First-principles data

AgCuBaO2 [C2/c]
functional: hybrid DFT (HSE06)
calculated energy band gap: 3.09 eV

ReRbO4 [Pnma]
functional: hybrid DFT (HSE06)
calculated energy band gap: 5.93 eV

Sc2Se3 [P-3m1]
functional: hybrid DFT (HSE06)
calculated energy band gap: 1.95 eV
experiment: Sc2Se3 (Fddd): band gap = 2.13 eV

LuLaB4C4 [P4/m]
functional: SCAN
calculated energy band gap: 0.00 eV

Sb2Te3 [Fmm2]
functional: r2SCANh
calculated energy band gap: 0.49 eV
experiment: Sb2Te3 (R-3m): band gap = 0.28 eV

monticellite (MgCaSiO4)
functional: hybrid DFT (HSE06)
calculated energy band gap: 6.53 eV

La2O2Te [I4/mmm]
functional: r2SCAN+D4
calculated energy band gap: 2.48 eV

CdI2-type CoI2, on the r2SCAN+U+rVV10 structure
functional: G0W0 from r2SCAN
calculated energy band gap: 2.20 eV